Computed values

Q: What does r2SCAN+rVV10 give for the (100) surface of rock-salt CaO (space group Fm-3m) (atoms: relaxed in HSE06, against: Si)?
A: The surface semi-local DFT ionization potential (IP) is 4.42 eV and the surface χ (semilocal DFT) is 0.26 eV.
Experiment gives CaO (Fm-3m) a surface electron affinity of 1 eV.

Task: estimate the r2SCAN+U result for NaPbCrF6 (space group P-31c).
Answer: Pb 6s PDOS per atom integrated over occupied states 1.9, centre of gravity of the occupied Pb 6s states with respect to the top of the valence band -5.20 eV, Pb 6p PDOS per atom integrated over occupied states 0.6, centre of gravity of the occupied Pb 6p states with respect to the top of the valence band -4.45 eV, Cr 3d PDOS per atom integrated over occupied states 3.9 and centre of gravity of the occupied Cr 3d states with respect to the top of the valence band -2.14 eV

Q: What does TASK give for ScSb3Se4TeS (space group Pm) (at 3 GPa)?
A: The calculated minimum direct band gap is 0.892 eV.

Q: What does r²SCAN give for Ga3Bi (space group P4mm)?
A: The density of states at the Fermi energy including spin-orbit interaction is 0.41 per eV per atom.

Q: What does r²SCAN give for Ca4SiP (space group I4_1/amd)?
A: The electric field gradient (EFG) Vzz at calcium nuclei is -1.00 ×10²¹ V/m², the Ca quadrupolar asymmetry parameter ηQ is 0.66, the unsigned quadrupole coupling constant (QCC) of Ca is 0.985 MHz, the highest-frequency Ca NQR line is 0.201 MHz, the electric field gradient (EFG) Vzz at silicon nuclei is -0.23 ×10²¹ V/m² and the Si quadrupolar asymmetry parameter ηQ is 0.00.

Task: estimate the r²SCAN result for RbSr2NbO5 (space group Immm).
Answer: Bader partial charge averaged over Rb sites 0.83 e, Bader partial charge averaged over Sr sites 1.58 e, Bader partial charge averaged over Nb sites 2.83 e and Bader partial charge averaged over O sites -1.36 e

Q: What does HSE06 give for Fr2TeCl4 (space group I4/mmm)?
A: The calculated minimum direct energy gap is 3.32 eV, the calculated E_gap with SO coupling is 3.26 eV and the calculated direct band gap with SOC is 3.32 eV.

Q: What does HSE06 give for Fe3AlSiGe (space group P4/mmm) (superlattice with 1/1 periodicity) (remark: doubtful: it includes the strain energy of another functional's geometry)?
A: The E_f is 0.2 eV atom⁻¹.

Task: estimate the r²SCAN result for LaY4S5 (space group Immm).
Answer: density of states at the Fermi level 0.48 per eV per atom

Q: What does r2SCAN+rVV10 give for the ZnAlAsTe(11-20) surface (space group R3m)?
A: The surface ionization potential (IP) is 5.4 eV.

Q: What does r2SCAN+rVV10 give for Ba3Lu4O9 (space group R3)?
A: The maximum electromechanical coupling coefficient k_t² is 0.2 %, the maximum longitudinal piezoelectric coefficient d33 is 2.19 pC/N, the maximum longitudinal piezoelectric stress coefficient is 0.40 C m⁻², the maximum effective transverse piezoelectric coefficient e31,f is 0.42 C m⁻², the g33,max is 13.0 mV m/N and the highest thin-film figure of merit for energy harvesting (e31,f²/ε) is 1.1 GPa.

Q: What does r2SCAN+U give for BaCr2Nb2O11 (space group C2)?
A: The CBM effective mass is 9.80 m0.

Q: What does HSE06 give for Cd5Hg2Se7 (space group R3m)?
A: The calculated minimum direct band gap is 0.811 eV.

Q: What does r2SCANh give for TiPoO4 (space group I41/a)?
A: The magnetization M is 0.0 μB per atom.

Task: estimate the r2SCAN+rVV10 result for Cu2CdI2Br2 (space group P2).
Answer: Cu 3d PDOS per atom integrated over occupied states 9.9, centre of gravity of the occupied Cu 3d states with respect to the top of the valence band -1.09 eV, Cd 4d PDOS per atom integrated over occupied states 10, centre of gravity of the occupied Cd 4d states with respect to the top of the valence band -9.07 eV, I 5p PDOS per atom integrated over occupied states 5.5 and centre of gravity of the occupied I 5p states with respect to the top of the valence band -3.25 eV

Q: What does r2SCAN with HSE06 band edges give for an Ag_i center in silver orthothiophosphate (space group Pmn2_1)?
A: The zero-phonon line for hole capture in charge state -1 is 1.33 eV, the dFC (hole capture, initial charge state -1) is 0.53 eV, the mean energy of the phonons coupled to hole capture by a centre of charge -1 is 24 meV, the classical hole capture barrier (q = -1) is 0.30 eV, the emission peak energy for radiative hole capture in charge state -1 is 0.80 eV and the PL band width W(300 K) for hole capture by the -1 state is 0.40 eV.

Q: What does r²SCAN give for Sc3ZnO (space group Pm-3m)?
A: The E_f is -1.5 eV atom⁻¹.

Q: What does MACE-MPA-0+D3(BJ) (machine-learned potential) give for SiGeSb2Se6 (space group R3)?
A: The cell volume per atom is 26 Å³/atom.

Q: What does HSE06 give for YZrIr2Al (space group I-4m2)?
A: The frequency of the lowest Γ-point optical mode (negative values denote imaginary frequencies) is 87.35 cm-1.

Task: estimate the r2SCAN+rVV10 result for Ag2Sn (space group P-3m1).
Answer: shear modulus 19 GPa and Young modulus 52 GPa

Q: What does r2SCAN with spin–orbit coupling give for Fe3Sb (space group Fm-3m)?
A: The spin magnetization is 1.57 T.

Task: estimate the r2SCAN with spin–orbit coupling result for LaPoI (space group Pmmn).
Answer: valence-band spin-splitting energy 0.00 meV, spin-splitting parameter α of the valence band 0.00 eV Å, spin splitting ΔCB 0.00 meV and SOC-induced spin-splitting parameter α (conduction band) 0.00 eV Å

Task: estimate the HSE06 result for Cs2NdNpO6 (space group Fm-3m) (remark: 4f levels left out).
Answer: calculated minimum direct energy gap 3.03 eV, calculated E_gap with SO coupling 2.54 eV and calculated direct band gap with SOC 2.57 eV

Q: What does r2SCAN+rVV10 give for amorphous 78.8HfO2-17.6SiO2-3.6Al2O3 (mol%) (remark: a learned potential made the glass; this method failed its lab check; its conductivities tend to be low)?
A: The Allen-Feldman thermal conductivity at 300 K is 0.749 W m⁻¹ K⁻¹ and the thermal diffusivity coefficient at 300 K is 0.312 mm²/s.

Q: What does r2SCAN+U give for a V_O⁰ center in chromous orthosilicate (space group Fddd) (μ_O at the O-rich limit)?
A: The defect formation energy is 5.8 eV.

Q: What does r²SCAN give for V4Si2CN (space group P-3m1)?
A: The minimum V–N interatomic distance is 2.01 Å, the minimum V–C interatomic distance is 2.03 Å and the minimum V–Si interatomic distance is 2.53 Å.

Q: What does r²SCAN give for CrHfN2 (space group I41/amd)?
A: The minimum Cr–N interatomic distance is 2.12 Å and the minimum Hf–N interatomic distance is 2.20 Å.

Task: estimate the r²SCAN result for LaPt (space group P6_3/mmc).
Answer: cell volume per atom 27 Å³/atom

Q: What does r2SCAN+rVV10 give for amorphous 86.9Ta2O5-13.1SiO2 (mol%) (remark: a learned potential made the glass)?
A: The 300 K min. thermal conductivity (Cahill-Pohl) is 0.73 W m⁻¹ K⁻¹, the high-T Cahill-Watson-Pohl minimum thermal conductivity is 0.78 W m⁻¹ K⁻¹, the vL is 3.81 km s⁻¹ and the shear wave speed is 2.20 km s⁻¹.

Task: estimate the r²SCAN result for Mg4IrAu3 (space group P4/mmm).
Answer: average atomic basin volume of magnesium from Bader analysis 5.4 Å3, average atomic basin volume of iridium from Bader analysis 27.2 Å3 and average atomic basin volume of gold from Bader analysis 28.3 Å3

Q: What does r²SCAN give for BaIrZnAl2 (space group P4/mmm)?
A: The ωp is 2.72 eV, the Fermi velocity vF (rms) is 3.89 ×10⁵ m/s, the product of resistivity and mean free path is 27.7 ×10⁻¹⁶ Ω m², the minimum plasma energy ħω_p is 2.61 eV, the ħω_p (max) is 2.78 eV and the electrical resistivity times electron mean free path (ρ·λ) for transport along the best axis is 26.8 ×10⁻¹⁶ Ω m².

Q: What does DD-r2SCANH with spin-orbit coupling give for monazite-type yttrium(III) phosphate?
A: The calculated band-gap energy is 9.4 eV.
As measured, YPO4 (I41/amd) has an optical gap of 8.55 eV (powder, 7 K, exciton peak in VUV luminescence excitation spectrum).